| compound | symmetry | case | method | remark | result | measured |
|---|---|---|---|---|---|---|
| Fe3Pd4Pt | #51 | - | r2SCAN | - | E_hull 58 meV/atom; E_coh 4.66 eV atom⁻¹; DOS(EF) 0.43 per eV per atom; Sommerfeld constant without mass enhancement 8.08 mJ/(mol K²); ρ 11.58 g/cc; formation energy per atom including spin-orbit coupling -0.142 eV atom⁻¹ | - |
| Na2Pr4O2Cl9 | P21/m | - | r2SCAN | - | molar heat capacity at constant volume at 50 K 136 J/(mol K); molar heat capacity at constant volume at 100 K 272 J/(mol K); molar heat capacity at constant volume at 200 K 366 J/(mol K); molar heat capacity at constant volume at 298 K 394 J/(mol K); molar heat capacity at constant volume at 600 K 416 J/(mol K); molar heat capacity at constant volume at 1000 K 422 J/(mol K) | - |
| ScZrFeCo | #99 | - | r2SCAN | - | E_hull 104 meV/atom; E_coh 4.93 eV atom⁻¹; DOS(EF) 0.41 per eV per atom; Sommerfeld constant without mass enhancement 3.84 mJ/(mol K²); ρ 6.53 g/cc | - |
| ordered W0.375Mo0.625 | #229 | - | PET-OMAD-S (machine-learned potential) | - | wavenumber of the lowest-lying optical phonon at the Brillouin zone centre (negative if imaginary) 129.7 cm^-1; αV/3 (300 K) 5.369 ppm/°C; thermodynamic Grüneisen parameter γth at 300 K 1.757; constant-pressure heat capacity at 300 K 23.58 J/(mol K); S_298.15 30.66 J/(mol K) | - |
| Hf5P6 | #12 | - | r2SCAN | - | E_hull 25 meV/atom; E_coh 6.04 eV atom⁻¹; DOS(EF) 0.29 per eV per atom; Sommerfeld constant without mass enhancement 7.5 mJ/(mol K²); ρ 8.47 g/cc; formation energy per atom including spin-orbit coupling -1.295 eV atom⁻¹ | - |
| W3Ru | #223 | - | PBEsol | - | wavenumber of the lowest-lying optical phonon at the Brillouin zone centre (negative if imaginary) 69.63 cm^-1; αV/3 (300 K) 5.918 ppm/°C; thermodynamic Grüneisen parameter γth at 300 K 2.176; constant-pressure heat capacity at 300 K 99.36 J/(mol K); S_298.15 149.48 J/(mol K) | - |
| LaMnSi2 | #11 | - | r2SCAN | - | E_hull 22 meV/atom; E_coh 4.76 eV atom⁻¹; DOS(EF) 0.47 per eV per atom; Sommerfeld constant without mass enhancement 4.40 mJ/(mol K²); ρ 5.31 g/cc | - |
| HfTaWMo | #6 | on the lattice of TiTaWMo | PBEsol+DMFT | - | electronic heat capacity coefficient 9.232 mJ/(mol K²) | - |
| TlAg2F6 | #14 | - | r2SCAN | - | E_hull 64 meV/atom; E_coh 3.00 eV atom⁻¹; DOS(EF) 0.23 per eV per atom; Sommerfeld constant without mass enhancement 4.86 mJ/(mol K²); ρ 6.02 g/cc; formation energy per atom including spin-orbit coupling -1.529 eV atom⁻¹ | - |
| rhombohedral BiFeO3 | #161 | - | a learned potential, harmonic, at constant volume, without any electrons' part, on a structure that the potential relaxed and DFT didn't | - | harmonic phonon heat capacity at 298 K calculated with a machine-learned potential 101.5 J/(mol K) | - |
| K3TlMn2Cl9 | #164 | - | r²SCAN+U+rVV10 | - | E_hull 79 meV/atom; DOS(EF) 0.08 per eV per atom; Sommerfeld constant without mass enhancement 2.7 mJ/(mol K²); ρ 3.03 g/cc; formation energy per atom including spin-orbit coupling -1.698 eV atom⁻¹ | - |
| CrAu8Ga2 | C2/m | - | r2SCAN | - | E_hull 48 meV/atom; E_coh 3.40 eV atom⁻¹; DOS(EF) 0.28 per eV per atom; Sommerfeld constant without mass enhancement 7.4 mJ/(mol K²); ρ 15.37 g/cc; formation energy per atom including spin-orbit coupling -0.080 eV atom⁻¹ | - |
| LaNiSiN | #129 | - | PBEsol+DMFT | - | electronic heat capacity coefficient 4.432 mJ/(mol K²) | - |
| SbAs2P | #99 | - | r2SCAN | - | E_hull 119 meV/atom; E_coh 2.80 eV atom⁻¹; DOS(EF) 0.10 per eV per atom; Sommerfeld constant without mass enhancement 0.92 mJ/(mol K²); ρ 5.67 g/cc; formation energy per atom including spin-orbit coupling 0.120 eV atom⁻¹ | - |
| TaTi2S4Se2 | P3m1 | - | PBEsol+DMFT | - | electronic heat capacity coefficient 7.218 mJ/(mol K²) | - |
| NbPt4Se8Te2 | #156 | at 0.5 GPa | PBEsol+DMFT | - | electronic heat capacity coefficient 15.57 mJ/(mol K²) | - |
| SnSiF6 | C2/c | - | r2SCAN | - | molar heat capacity at constant volume at 50 K 40.0 J/(mol K); molar heat capacity at constant volume at 100 K 75.2 J/(mol K); molar heat capacity at constant volume at 200 K 126.4 J/(mol K); molar heat capacity at constant volume at 298 K 155.2 J/(mol K); molar heat capacity at constant volume at 600 K 185.6 J/(mol K); molar heat capacity at constant volume at 1000 K 194.4 J/(mol K) | - |
| TiSSe | #156 | - | PBEsol+DMFT | - | electronic heat capacity coefficient 0.756 mJ/(mol K²) | - |
| NiTi2S4 | #12 | - | r2SCAN | - | E_hull 8 meV/atom; E_coh 5.03 eV atom⁻¹; DOS(EF) 0.32 per eV per atom; Sommerfeld constant without mass enhancement 5.25 mJ/(mol K²); ρ 4.12 g/cc | - |
| ZnSb2F12 | #2 | - | r²SCAN+rVV10 | - | molar heat capacity at constant volume at 50 K 68 J/(mol K); molar heat capacity at constant volume at 100 K 153 J/(mol K); molar heat capacity at constant volume at 200 K 253 J/(mol K); molar heat capacity at constant volume at 298 K 302 J/(mol K); molar heat capacity at constant volume at 600 K 351 J/(mol K); molar heat capacity at constant volume at 1000 K 366 J/(mol K) | - |
| BaSn5 | #71 | - | r2SCAN | - | E_hull 61 meV/atom; E_coh 3.34 eV atom⁻¹; DOS(EF) 0.41 per eV per atom; Sommerfeld constant without mass enhancement 5.76 mJ/(mol K²); ρ 6.53 g/cc; formation energy per atom including spin-orbit coupling -0.288 eV atom⁻¹ | BaSn5 (P6/mmm): Sommerfeld coefficient 10.8 mJ/(mol K²) (roughly, down to 0.4 K, by relaxation calorimetry, on a single crystal) |
| ScPtAg | #63 | - | r2SCAN | - | E_hull 55 meV/atom; E_coh 5.02 eV atom⁻¹; DOS(EF) 0.47 per eV per atom; Sommerfeld constant without mass enhancement 3.33 mJ/(mol K²); ρ 11.02 g/cc; formation energy per atom including spin-orbit coupling -0.810 eV atom⁻¹ | - |
| (001)-oriented Rh4Co surface | #12 | 5.6 Å film | PBEsol+DMFT | - | electronic heat capacity coefficient 50.20 mJ/(mol K²) | - |
| SrScPd2Al4 | #38 | - | r2SCAN | - | E_hull 91 meV/atom; E_coh 4.20 eV atom⁻¹; DOS(EF) 0.55 per eV per atom; Sommerfeld constant without mass enhancement 10.40 mJ/(mol K²); ρ 4.87 g/cc | - |
| ScPdZn2 | Fm-3m | - | r2SCAN | - | E_hull 32 meV/atom; E_coh 3.33 eV atom⁻¹; DOS(EF) 0.37 per eV per atom; Sommerfeld constant without mass enhancement 3.52 mJ/(mol K²); ρ 7.58 g/cc | - |
| La10RuAl3 | #194 | - | r2SCAN | - | E_hull 62 meV/atom; E_coh 4.26 eV atom⁻¹; DOS(EF) 0.94 per eV per atom; Sommerfeld constant without mass enhancement 31.2 mJ/(mol K²); ρ 5.89 g/cc | - |
| Mn23C6 | #225 | at 6 GPa | PBEsol+DMFT | - | electronic heat capacity coefficient 155.50 mJ/(mol K²) | - |
| UTcC2 | #62 | - | r²SCAN, quasi-harmonic to first order, at constant pressure, with the electrons' part, if any | - | r2SCAN-calculated heat capacity Cp at 300 K 82.4 J/(mol K) | - |
| HfV2In | #123 | - | PBEsol+DMFT | not the ground state | electronic heat capacity coefficient 32.412 mJ/(mol K²) | - |
| OsAl | - | film with its surfaces parallel to the (110) planes, about 11 Å thick, with Ru for the outermost Os | PBEsol+DMFT | - | electronic heat capacity coefficient 4.538 mJ/(mol K²) | - |
| MgB | R-3m | - | PBEsol | - | S_298.15 30.06 J/(mol K) | - |
| Y2Hf3Ge4 | #92 | - | r2SCAN | - | E_hull 0.0 meV/atom; E_coh 5.66 eV atom⁻¹; DOS(EF) 0.58 per eV per atom; Sommerfeld constant without mass enhancement 12.24 mJ/(mol K²); ρ 9.07 g/cc; formation energy per atom including spin-orbit coupling -0.903 eV atom⁻¹ | - |